Co₇Al [Fm3̄m, No. 225], +0.75% uniaxial strain along [001]
functional: PBEsol+DMFT
Sommerfeld coefficient: 82.96 mJ/(mol K²)

ZrMoGe [Pnma, No. 62]
functional: PBEsol+DMFT
Sommerfeld coefficient: 4.074 mJ/(mol K²)

Ti2Co3Ga [P-3m1], (10-10) surface, 3.5 Å film
functional: PBEsol+DMFT
Sommerfeld coefficient: 28.062 mJ/(mol K²)

Rh₃Ni(100) slab [I4/mmm, No. 139], 3.7 Å film
functional: PBEsol+DMFT
Sommerfeld coefficient: 42.04 mJ/(mol K²)

Zr2CoRh [Cmmm]
functional: PBEsol+DMFT
Sommerfeld coefficient: 10.444 mJ/(mol K²)

MgTaCo₄Ga₂ [P4/mmm, No. 123], +2.25% uniaxial strain along [110], other dimensions held
functional: PBEsol+DMFT
Sommerfeld coefficient: 30.392 mJ/(mol K²)

vanadium digermanide (VGe₂) [Fddd, No. 70]
functional: PBEsol+DMFT
Sommerfeld coefficient: 7.029 mJ/(mol K²)

Y3Co2Zn [P4/mmm], (110) surface, 9.4 Å film
functional: PBEsol+DMFT
Sommerfeld coefficient: 12.924 mJ/(mol K²)

Hf2Ti3N4 [P-3m1]
functional: PBEsol+DMFT
Sommerfeld coefficient: 10.998 mJ/(mol K²)

Ti2TaGe3 [Pmmm]
functional: PBEsol+DMFT
Sommerfeld coefficient: 12.576 mJ/(mol K²)

CoNiW₂P₄ [P3̄m1, No. 164]
functional: PBEsol+DMFT
Sommerfeld coefficient: 7.488 mJ/(mol K²)

Mn₆CoNi [P6̄m2, No. 187]
functional: PBEsol+DMFT
Sommerfeld coefficient: 39.232 mJ/(mol K²)

LiRuO3 [Pnma]
functional: PBEsol+DMFT
Sommerfeld coefficient: 13.585 mJ/(mol K²)

delta′-niobium nitride (NbN) [P6₃/mmc, No. 194]
functional: PBEsol+DMFT
Sommerfeld coefficient: 1.042 mJ/(mol K²)
experimental value: NbN (phase not stated): Sommerfeld coefficient = 2.6 mJ/(mol K²) (low-temperature specific heat)

NiAuIn₄ [P4/mmm, No. 123]
functional: PBEsol+DMFT
Sommerfeld coefficient: 5.274 mJ/(mol K²)

1T-vanadium diselenide (VSe2), at 0.5 GPa
functional: PBEsol+DMFT
Sommerfeld coefficient: 11.895 mJ/(mol K²)

fcc chromium (Cr)
functional: PBEsol+DMFT
Sommerfeld coefficient: 6.119 mJ/(mol K²)
experimental value: Cr (bcc, Im-3m): Sommerfeld coefficient = 1.4 mJ/(mol K²)

Ti5VSn2O2 [Amm2], at 9 GPa
functional: PBEsol+DMFT
Sommerfeld coefficient: 21.87 mJ/(mol K²)

Fe2Co3 [R-3m]
functional: PBEsol+DMFT
remark: not the ground state
Sommerfeld coefficient: 52.50 mJ/(mol K²)

Sc₂CoRuC₄ [P4̄m2, No. 115]
functional: PBEsol+DMFT
Sommerfeld coefficient: 14.512 mJ/(mol K²)

CaRhSn₅ [P4/mmm, No. 123]
functional: PBEsol+DMFT
Sommerfeld coefficient: 5.761 mJ/(mol K²)

TiV5Sn2O2 [Amm2]
functional: PBEsol+DMFT
Sommerfeld coefficient: 23.92 mJ/(mol K²)

Co5Pd [P-3m1]
functional: PBEsol+DMFT
Sommerfeld coefficient: 111.06 mJ/(mol K²)

La18Ir3Co2Ni [P-1]
functional: PBEsol+DMFT
Sommerfeld coefficient: 48.46 mJ/(mol K²)

Sc₃Fe₂RuSi₃ [Amm2, No. 38]
functional: PBEsol+DMFT
Sommerfeld coefficient: 17.604 mJ/(mol K²)

Co₂AgAl [P3m1, No. 156], +2% uniaxial strain along [1-100]
functional: PBEsol+DMFT
Sommerfeld coefficient: 62.20 mJ/(mol K²)

NiCu₁₅ [P6̄m2, No. 187]
functional: PBEsol+DMFT
Sommerfeld coefficient: 22.53 mJ/(mol K²)

chromium diboride (CrB₂) [R3̄m, No. 166]
functional: PBEsol+DMFT
Sommerfeld coefficient: 3.495 mJ/(mol K²)
experimental value: CrB2 (P6/mmm): Sommerfeld coefficient = 12.99 mJ/(mol K²) (at a low temperature, from the heat capacity, on a single crystal)

Co₃Cu₂Al [C2/m, No. 12]
functional: PBEsol+DMFT
Sommerfeld coefficient: 62.58 mJ/(mol K²)

NiAgCu₂ [R3̄m, No. 166]
functional: PBEsol+DMFT
Sommerfeld coefficient: 8.572 mJ/(mol K²)

ZrTa₄Mo [Amm2, No. 38]
functional: PBEsol+DMFT
Sommerfeld coefficient: 20.448 mJ/(mol K²)

Nb₄GaC₂ [R3̄m, No. 166]
functional: PBEsol+DMFT
Sommerfeld coefficient: 8.386 mJ/(mol K²)